{"compound": "pyrite-type rhodium diselenide", "method": "PBEsol", "DOS within ~0.4 eV of E_F [states/eV per atom]": 0.662, "Voigt–Reuss–Hill shear modulus [GPa]": 60.03, "VRH-averaged elastic modulus E [GPa]": 157.1, "C11 [GPa]": 242.1, "C12 [GPa]": 83.88, "C44 [GPa]": 49.84}
{"compound": "rhombohedral BiRh4ZrLi2", "space_group": "No. 166", "method": "PBE", "a-axis lattice constant [angstrom]": 4.455, "c-axis length [angstrom]": 21.85}
{"compound": "beta-lithium phosphate", "space_group": "No. 31", "method": "PBE0@PBE", "calculated largest spacing between adjacent energy levels near the Fermi level [eV]": 8.494, "calculated HOMO-LUMO energy gap ΔE_HL [eV]": 8.494, "lab value": "Li3PO4 (Pnma): optical gap = 8.16 eV (single crystal, 293 K, optical absorption edge at K = 100 cm-1)"}
{"compound": "rhombohedral AgCN (silver cyanide)", "space_group": "No. 160", "method": "r²SCAN", "ΔE_f [eV atom⁻¹]": 0.5, "lab value": "formation enthalpy = 146 kJ/mol (298 K)"}
{"compound": "PbPt2O6", "space_group": "C2/c", "method": "r²SCAN", "ΔE_f [eV atom⁻¹]": -0.7}
{"compound": "Fe3V3Mo2O18", "space_group": "P3", "method": "r2SCAN+U", "largest atomic magnetic moment [Bohr magnetons]": 3.99, "J_s [T]": 0.00, "ferromagnetic stabilization energy relative to the lowest competing magnetic order [meV per magnetic atom]": -8}
{"compound": "scheelite-type hafnium germanate", "method": "r²SCAN", "electron DOS mass [m0]": 2.55, "m*_e along the lightest axis [m0]": 0.68, "heaviest principal electron mass [m0]": 2.21, "interband spacing to the next-higher band at the electron band edge [eV]": 0.80, "density of states effective mass of holes m_dh [m0]": 9.82, "hole effective mass in the lightest direction [m0]": 2.29}
{"compound": "rhombohedral TiMoN2", "space_group": "No. 160", "method": "PBEsol", "remark": "without LO-TO splitting", "highest Γ-point phonon frequency [cm^-1]": 607}